DFT results

Q: What does HSE give for the (210) face of ZrBa6S8 (space group Fm-3m) (outermost layer Ba2S2 (out of Ba4S2), subsurface S, from the bulk band edges)?
A: The surface ionization energy is 5.3 eV.

Q: What does mTASK give for matlockite-type BiOBr ((001) in-plane biaxial strain of -4.5%)?
A: The mean electron mass is 0.39 m_e.

Task: estimate the r²SCAN result for a neutral Mn monovacancy (VMn) in SnIn2MnO6 (space group R3) (supercell size: 40 atoms).
Answer: density of states within about 0.4 eV of the Fermi level 0.114 states/eV per atom, spin polarisation near the Fermi level 99.73 %, net spin moment of the cell 13 μB and largest spin moment on one atom 4.013 μB

Q: What does r2SCAN+rVV10 give for a-C:H (40 at.% H, density 2.467 g/cm³) (remark: a learned potential made the glass; the glass is under strong stress; this method failed its lab check; its conductivities tend to be low)?
A: The Allen-Feldman thermal conductivity (600 K) is 2.41 W/(m K).

Task: estimate the r²SCAN result for NiPd14Sb (space group Amm2).
Answer: field gradient Vzz (Ni) -4.29 ×10²¹ V/m², field gradient's asymmetry (Ni) 0.42, quadrupole coupling size (Ni) 16.8 MHz, highest NQR line (Ni) 8.64 MHz, field gradient Vzz (Sb) -4.88 ×10²¹ V/m² and field gradient's asymmetry (Sb) 0.26

Task: estimate the r2SCAN shifted to the HSE06 gap result for Sb2O9S2 (space group P4_12_12).
Answer: refractive index at long wavelengths 1.80, electronic permittivity 3.24, refractive index at 589 nm 1.83, birefringence at long wavelengths 0.064, birefringence at 589 nm 0.070 and Abbe number 36

Task: estimate the HSE result for GaAuMgSe3 (space group Cm) (in the unit cell of MgAgGaSe3).
Answer: calculated smallest direct gap 0.691 eV

Q: What does r2SCAN+rVV10 give for Hf2TeS6 (space group C2/m)?
A: The mean electron mass is 0.58 m_e.

Task: estimate the r2SCAN+rVV10 result for Ag2TcBr6 (space group R-3).
Answer: field gradient Vzz (Br) 26.4 ×10²¹ V/m², field gradient's asymmetry (Br) 0.31, quadrupole coupling size (Br) 197 MHz and highest NQR line (Br) 100 MHz

Q: What does r2SCAN+U give for NaCo2F6 (space group C2/m)?
A: The calculated least direct gap is 0.26 eV.

Task: estimate the r2SCAN+rVV10 result for Ba2AsP (space group Cm) (temperature: 300 K).
Answer: frequency below which heat is carried (50%) 43 cm-1 and frequency below which heat is carried (90%) 100 cm-1

Task: estimate the r2SCAN+rVV10 result for C10H10Cl6CoN2 (space group P-1).
Answer: electrons per atom (filled shells, N 2p) 2.8, band centre from the valence band top (filled shells, N 2p) -7.55 eV, electrons per atom (filled shells, H 1s) 0.6, band centre from the valence band top (filled shells, H 1s) -7.24 eV, electrons per atom (filled shells, Co 3d) 7.3 and band centre from the valence band top (filled shells, Co 3d) -2.09 eV

Q: What does r2SCAN+rVV10 give for Ba5YSe6 (space group C2/m)?
A: The electrons per atom (filled shells, Ba 5p) is 6.0, the band centre from the Fermi level (filled shells, Ba 5p) is -14.47 eV, the electrons per atom (filled shells, Y 4d) is 1.8, the electrons per atom (filled shells, Se 4p) is 5.3 and the band centre from the Fermi level (filled shells, Se 4p) is -3.76 eV.

Q: What does G₀W₀@r2SCAN give for olivine-type Cd2GeO4 (space group Pnma) (r²SCAN-relaxed geometry)?
A: The calculated band gap is 3.2 eV.
Experiment gives Cd2GeO4 (Pnma) a band gap of 3.15 eV (powder, photoelectrolysis spectra).

Q: What does r2SCAN with HSE06 band edges give for Al vacancy in sillimanite (Al2SiO5) (space group Pnma) (site 4a at 0 0 0)?
A: The zero phonon line (electron capture at charge -2) is 3.02 eV, the relaxation energy (electron capture at charge -2) is 1.47 eV, the mean phonon energy (electron capture at charge -2) is 77 meV, the lower bound on the Huang Rhys factor (electron capture at charge -2) is 19.1, the classical barrier to nonradiative capture (electron capture at charge -2) is 0.40 eV and the emission peak if radiative (electron capture at charge -2) is 1.54 eV.

Q: What does r2SCAN+rVV10 give for GaBa5I5 (space group C2/m)?
A: The elastic constant (C44) is 3.8 GPa, the elastic constant (C55) is 11.3 GPa, the elastic constant (C66) is 5.2 GPa, the elastic constant (C15) is -6.4 GPa and the elastic constant (C35) is 3.6 GPa.

Q: What does r²SCAN give for Al2Pt2Pd (space group P4/mbm)?
A: The energy of formation is -0.9 eV/atom.

Task: estimate the rSCAN result for ZnZr3Hf2 (space group P4/mmm) (remark: doubtful: it includes the strain energy of another functional's geometry).
Answer: energy of formation -0.1 eV/atom

Q: What does r²SCAN give for GaCdInF6 (space group P312)?
A: The lowest optical phonon at the zone centre (negative if imaginary) is 49.18 cm⁻¹, the mean electronic relative permittivity is 2.638, the long-wavelength refractive index (mean over directions) is 1.624 and the birefringence (extraordinary less ordinary index) is -0.001.

Task: estimate the HSE06 + spin-orbit coupling result for positive charge carriers (holes) in beta-RuP4.
Answer: highest power factor over relaxation time (300 K) 22 ×10¹⁰ W/(m K² s), highest power factor over relaxation time (600 K) 42 ×10¹⁰ W/(m K² s) and highest power factor over relaxation time (900 K) 54 ×10¹⁰ W/(m K² s)

Q: What does r2SCAN+rVV10 give for MgTe8 (space group C2)?
A: The volume is 33 Å³/atom.

Task: estimate the r2SCAN+rVV10 result for BaTl2I4 (space group Cmmm).
Answer: electrons per atom (filled shells, Tl 6s) 2.0, band centre from the valence band top (filled shells, Tl 6s) -4.29 eV, electrons per atom (filled shells, Tl 6p) 1.0, electrons per atom (filled shells, Ba 5p) 6.0, band centre from the valence band top (filled shells, Ba 5p) -12.91 eV and electrons per atom (filled shells, I 5p) 5.5

Task: estimate the HSE result for Ruddlesden-Popper Sr2TiO4 (space group I4/mmm) (remark: without LO-TO splitting).
Answer: top optical phonon 575 cm-1
When it is measured, the highest zone-centre phonon is 578 cm⁻¹ (powder, Raman).

Q: What does r2SCAN+rVV10 give for ScAgBaTe3 (space group P2_1/m) (temperature: 300 K)?
A: The lattice thermal conductivity (a) is 1.0 W/(m K), the lattice thermal conductivity (b) is 2.0 W/(m K) and the lattice thermal conductivity (c) is 1.0 W/(m K).